Computed values

Ni8 Rh1 Y3 (space group No. 166)
functional: DFT (r2SCAN)
Drude plasma energy ħΩ_p: 2.87 eV
v_F,rms: 2.50 ×10⁵ m/s
bulk resistivity × electron mean free path: 16.1 ×10⁻¹⁶ Ω m²
lowest free-carrier plasma energy: 2.54 eV
plasma frequency along the direction where it is highest: 3.02 eV
resistivity–mean free path product along the best axis: 14.9 ×10⁻¹⁶ Ω m²

Au2 Ca1 F8 (space group No. 97)
functional: DFT (r2SCAN)
n_o: 1.577
refractive index n_c (E ∥ c): 1.633

non-crystalline GeTeSe (atomic ratio Ge:Te:Se = 47:36:17)
functional: r2SCAN with HSE06's shift
remark: a learned potential made the glass
refractive index at 1550 nm: 4.325

La2CrO6 (space group C2/c)
functional: DFT (r2SCAN)
percentage lattice strain Δa/a at 1% volume dilatation: 0.38
percent change in lattice parameter b per 1% change in volume: 0.28
% change in c per 1% change in cell volume: 0.35

Ga2 Pd6 Sr3 (space group No. 229)
functional: DFT (r2SCAN)
K_0: 78 GPa

Ag3AsO4 (space group C2/c), electrons
functional: r2SCAN + spin-orbit coupling
remark: The undoped crystal's own electrons and holes change the coefficient by 10 μV/K or more up to 10¹⁹ per cm³ at 600 K and up to 10¹⁹ at 900 K, and the second set's often at heavier doping and lower temperature too. Those values hang on the gap, and on giving electrons and holes the same relaxation time. r2SCAN usually makes a gap too narrow. HSE06 gives these bands a gap of 1.28 eV
thermoelectric power at room temperature and a carrier density of 1e+18 cm⁻³: -419 uV/K
thermoelectric power at room temperature and a carrier density of 1e+19 cm⁻³: -227 uV/K
thermoelectric power at room temperature and a carrier density of 1e+20 cm⁻³: -74 uV/K

Mn1 Pd1 Te6 (space group No. 148)
functional: r2SCAN+rVV10
density of states at the Fermi level: 0.46 per eV per atom

F6 Ni2 Ra1 (space group No. 162)
functional: r2SCAN+U
mass per unit volume: 5.34 g/cm3
ΔE vs. competing phases: 35 meV atom⁻¹

N7 Na1 P4 (space group No. 15)
functional: r2SCAN+rVV10
shear modulus: 85 GPa
tensile modulus: 206 GPa

Ca4Ti3O10 (space group Pbca), at 300 K
functional: DFT (r2SCAN)
lattice thermal conductivity κ_L: 2.6 W/m-K
lattice thermal conductivity without isotope scattering: 2.6 W/m-K
phonon thermal conductivity κ_ph in grains of size 100 nm: 2.4 W/m-K
thermal diffusivity due to phonons: 0.92 mm²/s
volumetric heat capacity at constant volume: 2.79 MJ/(m³ K)
heat-capacity-weighted anharmonic linewidth-to-frequency ratio in percent: 4.7

Li2 Mo2 O11 Se2 (space group No. 31)
functional: revPBE
calculated bandgap energy: 2.30 eV

Ba1 Nb1 O8 P2 (space group No. 12), uniaxial strain ε = +1.5% along [100]
functional: DFT (r2SCAN)
strain energy: 0.535 meV atom⁻¹
uniaxial stress σ (positive in tension): 0.843 GPa

ZnCl2 (space group I-42d)
functional: hybrid DFT (HSE06)
calculated bandgap energy: 5.75 eV

Eu1 Se4 Y2 (space group No. 62)
functional: r2SCAN+rVV10 shifted to the HSE06 gap
calculated offset of the absorption onset above the band gap: 0.00 eV
direct optical absorption onset E_onset at 10 μm⁻¹: 2.63 eV
linear absorption coefficient (direct transitions, 589 nm): 6.2 per μm
maximum theoretical PV efficiency for a 0.5-micrometer-thick absorber (direct absorption only): 28.0 %

WCl6 (tungsten hexachloride) (space group No. 148)
functional: MS2
V/N: 29.4 Å³/atom
measured: volume 25.50 Å³/atom (diffraction)

Au1 Ca1 La1 Pd1 (space group No. 216)
functional: DFT (r2SCAN)
V/N: 24.2 Å³/atom

Cd1 La1 Rb1 Te3 (space group No. 63)
functional: r2SCAN+rVV10
calculated bandgap energy: 2.06 eV

Ba1 Ni2 Sn1 (space group No. 59)
functional: DFT (r2SCAN)
single-crystal elastic constant C11: 137 GPa
single-crystal elastic constant C12: 38.6 GPa
single-crystal elastic constant C13: 34.2 GPa
single-crystal elastic constant C22: 92.6 GPa
single-crystal elastic constant C23: 39.3 GPa
single-crystal elastic constant C33: 74.0 GPa

Br5 Ga1 U1 (space group No. 15)
functional: r2SCAN+U
calculated bandgap energy: 1.55 eV

Rh8CuNi (space group P4/mmm), at 16 GPa
functional: DFT (r2SCAN)
V/N: 12.6 Å³/atom

ZnRh2Se4 (space group Fd-3m), holes
functional: HSE06 + spin-orbit coupling
thermoelectric power at 600 K and a carrier density of 1e+18 cm⁻³: 762 uV/K
thermoelectric power at 600 K and a carrier density of 1e+19 cm⁻³: 564 uV/K
thermoelectric power at 600 K and a carrier density of 1e+20 cm⁻³: 365 uV/K
thermoelectric power at 600 K and a carrier density of 1e+21 cm⁻³: 161 uV/K

Al2 O5 Si1 (space group No. 58), aluminum monovacancy (V_Al), on the 4e position, fractional coordinates 0, 0, 0.24
functional: r2SCAN with HSE06 band edges
(2-/3-) triple acceptor level above the valence band: 4.29 eV
(2-/3-) triple acceptor level below the conduction band: 2.54 eV

Ge1 I1 Na1 O6 (space group No. 149)
functional: AM05
lowest optical-branch frequency at the BZ center (negative for an imaginary mode): 132.1 cm^-1

Hf2 In1 Pt2 Sb1 (space group No. 122), holes
functional: HSE06 + spin-orbit coupling
peak thermoelectric power factor per relaxation time at room temperature: 7.9 ×10¹⁰ W/(m K² s)
peak thermoelectric power factor per relaxation time at 600 K: 21 ×10¹⁰ W/(m K² s)
peak thermoelectric power factor per relaxation time at 900 K: 33 ×10¹⁰ W/(m K² s)